Computed values

| compound | symmetry | system | method | remark | result | experimental value |
|---|---|---|---|---|---|---|
| Na₄SeO₅ | I4 | - | MACE-MPA-0 (machine-learned potential) | - | shear modulus (Hill average) 21.86 GPa; Young's modulus (Hill average) 54.56 GPa; elastic constant C11 50.21 GPa; elastic constant C12 27.52 GPa; elastic constant C13 29.95 GPa; elastic constant C33 49.70 GPa | - |
| Hf2Mo | Cmcm | - | PBEsol+DMFT | - | largest lasting moment of a d shell in the paramagnet 0.164 μB; largest instantaneous moment of a d shell 1.722 μB; mass enhancement of the quasiparticles 1.062 | - |
| Er₃CuSnS₇ | P6₃ | - | r2SCAN | - | field gradient Vzz (Cu) 9.98 ×10²¹ V/m²; field gradient's asymmetry (Cu) 0.00; quadrupole coupling size (Cu) 53.1 MHz; highest NQR line (Cu) 26.5 MHz; field gradient Vzz (Sn) -3.56 ×10²¹ V/m²; field gradient's asymmetry (Sn) 0.00 | - |
| Pt₂InGa | Pmmn | wavelength: 1200, thickness: 10 | r2SCAN | - | yellowness b* 2; chroma C* 2; share of sunlight that a flat surface absorbs 38 %; transmittance of daylight through a film 10 nm thick 29 %; width of the hyperbolic range of photon energy 0.00 eV; contrast of the reflectance between polarisations at 1200 nm 17 points | - |
| BiScS₃ | P2₁/m | Bi self-interstitial, growth conditions most conducive to defect formation | r²SCAN+rVV10 with HSE06 band edges | further charges may be stable | formation energy with Fermi level in mid gap 0.44 eV | - |
| La₃NOS₂ | C2/m | - | DD-RSH-CAM | - | theoretical band gap 3.37 eV | - |
| NbV₃O₈ | Cm | - | r²SCAN+U | - | shear modulus 56.2 GPa; Young's modulus 151 GPa; Poisson ratio 0.35; density 4.25 g/cm³; hydrostatic bulk modulus 166 GPa; universal anisotropy index 0.60 | - |
| As₆O₁₃ | P2₁/m | - | r²SCAN shifted to the HSE06 gap | - | refractive index at 589 nm (at 17° from a) 2.10; refractive index at 589 nm (at 16° from c) 2.16; refractive index at 589 nm (along b) 2.16 | - |
| La₆IrO₁₂ | R3̄ | - | r2SCAN | - | volume 16.0 Å³/atom | - |
| trigonal HfS₂ (0001)/monoclinic Ga₄GeO₈ (001) | - | - | r²SCAN+rVV10 | - | work of separation 0.31 J/m²; shortest distance across 2.85 Å; interface dipole -0.01 eV | - |
| La₂Ir₂Pt₂P₃ | I4̄m2 | - | r2SCAN | - | reflectance (450 nm) 44 %; reflectance (550 nm) 38 %; reflectance (633 nm) 44 %; reflectance (650 nm) 45 % | - |
| Ca2IrInC | P4/mmm | - | r2SCAN | - | interband ε2 (0.5 eV) 45; interband ε2 (0.75 eV) 41; interband ε2 (1 eV) 24; interband ε2 (1.25 eV) 20; interband ε2 (1.5 eV) 18; interband ε2 (2 eV) 16 | - |
| VWAuPt | Pmmm | - | PBEsol | - | Poisson's ratio (Hill average) 0.305; longitudinal speed of sound in a polycrystal 4.920 km/s; transverse speed of sound in a polycrystal 2.604 km/s; elastic Debye temperature 352.4 K | - |
| MnPtPaO6 | C2/c | at 300 K | r2SCAN | - | lattice thermal conductivity 5.3 W/(m K); isotopically pure lattice thermal conductivity 5.3 W/(m K); lattice thermal conductivity in 100 nm grains 3.8 W/(m K); lattice thermal diffusivity 2.0 mm²/s; isochoric heat capacity 2.68 MJ/(m³ K); heat capacity weighted anharmonic linewidth percent of frequency 1.3 | - |
| VSi₂C₃ | Cmc2₁ | Cmc21 chemical order, 56% hetero-pairs | r2SCAN | - | magnetic moment 0.17 μB/atom | - |
| SrCd₂Bi₂ | P3̄m1 | - | LDA | - | lowest optical phonon at the zone centre (negative if imaginary) 36.75 cm⁻¹ | - |
| LaScTi₂O₆ | R3 | - | LDA | doubtful: it includes the strain energy of another functional's geometry | formation energy -3.49 eV/atom | - |
| ZrCuAl₂ | R3̄m | - | r2SCAN | - | mean Bader basin volume (Zr) 16.6 Å³; mean Bader basin volume (Cu) 20.5 Å³; mean Bader basin volume (Al) 13.5 Å³ | - |
| La₃Ir₂PdSn₃ | P6̄2m | - | r2SCAN | - | field gradient Vzz (La) -9.91 ×10²¹ V/m²; quadrupole coupling size (La) 49.4 MHz; highest NQR line (La) 10.5 MHz; field gradient's asymmetry (Pd) 0.00 | - |
| SrCoIn₂ | Cmcm | - | r2SCAN | - | density 6.656 g/cm³; mean distance to the nearest neighbour 2.775 Å; lattice constant a 4.343 Å; lattice constant b 11.31 Å; lattice constant c 7.641 Å; mean distance from Co to its 9 nearest neighbours 2.887 Å | - |
| Ta7Mo | I4/mmm | - | PBEsol+DMFT | - | largest lasting moment of a d shell in the paramagnet 0.131 μB; largest instantaneous moment of a d shell 1.738 μB; mass enhancement of the quasiparticles 1.012 | - |
| CaB₂TeO₆ | R3̄ | - | r2SCAN | - | electron density of states mass 2.5 m_e; effective density of conduction states at 300 K 1e+20 per cm³; distance to the next conduction band 0.72 eV; hole mass 3.9 m_e; hole density of states mass 13 m_e; effective density of valence states at 300 K 1.2e+21 per cm³ | - |
| Ni₂Pd₂Pt₅ | C2/m | - | r²SCAN with spin–orbit coupling | - | spin magnetisation 0.34 T | - |
| W₃MoC₄ | Cmm2 | - | PBEsol | - | density of states within about 0.2 eV of the Fermi level 0.172 states/eV per atom; shear modulus (Hill average) 287.0 GPa; Young's modulus (Hill average) 694.9 GPa; Poisson's ratio (Hill average) 0.211; longitudinal speed of sound in a polycrystal 7.458 km/s; transverse speed of sound in a polycrystal 4.515 km/s | - |
| GeTaF7 | P21/m | - | r²SCAN+rVV10 | - | mean Bader basin volume (Ge) 16.0 Å³; mean Bader basin volume (Ta) 8.6 Å³; mean Bader basin volume (F) 13.1 Å³ | - |
| Mg₂NbIr₃ | Cmmm | - | r2SCAN | - | states at the Fermi level per eV per atom of its element (Nb 4d) 0.17; states at the Fermi level per eV per atom of its element (Ir 5d) 0.28 | - |
| YScZnNi | F-43m | - | r2SCAN | - | volume 18.9 Å³/atom | - |
| BaGeSe₂ | Pmc2₁ | - | r²SCAN+rVV10 | - | highest phonon frequency 271 cm-1; highest longitudinal phonon frequency at gamma 271 cm-1; mean phonon frequency 119 cm-1; Debye temperature of the mean phonon frequency 228 K; widest phonon gap 55 cm-1; zero point energy 22.1 meV/atom | - |
| SrRh4Sn6 | I-42m | - | r2SCAN | - | reflectance (450 nm) 54 %; reflectance (550 nm) 52 %; reflectance (633 nm) 52 %; reflectance (650 nm) 51 % | - |
| NbHf2Te3SSe2 | Cm | - | optPBE-vdW | - | formation energy -0.97 eV/atom | - |
| alpha-strontium phosphate | R3̄m | - | r2SCAN | - | bulk modulus 96 GPa | bulk modulus = 89.5 GPa (powder, room-temperature synchrotron XRD in multianvil press to 20 GPa) |
| Ba₃ZrTi₂O₉ | Pmm2 | under biaxial strain of +1% in the (010) plane | LDA | doubtful | hole mass (harmonic mean over directions) 1.281 m_e | - |